Computed values

## cubic perovskite barium lithium fluoride, +3% uniaxial strain along [001]
HSE06@PBE results
calculated smallest direct gap: 8.655 eV
measured: unstrained LiBaF3 (Pm-3m): optical gap 10.08 eV (single crystal, VUV absorption edge)

## Na2Te (space group Fm-3m)
HSE06@PBE results
calculated smallest direct gap: 2.844 eV

## tetragonal ScGaAl2N4 (space group P4mm)
PBE0 results
calculated smallest direct gap: 2.609 eV

## InP (indium monophosphide), -0.75% biaxial strain in the (111) plane
HSE06@PBE results
calculated smallest direct gap: 1.381 eV
measured: unstrained InP (cubic (-43m), F-43m): band gap 1.35 eV